compound & space group & experiment & method & volume [Å³ per atom] \\
\hline
C$_9$H$_{10}$ClF$_2$NPd & P-1 & volume 10.46 Å³/atom (110 K, diffraction) & r²SCAN+rVV10 & 10 \\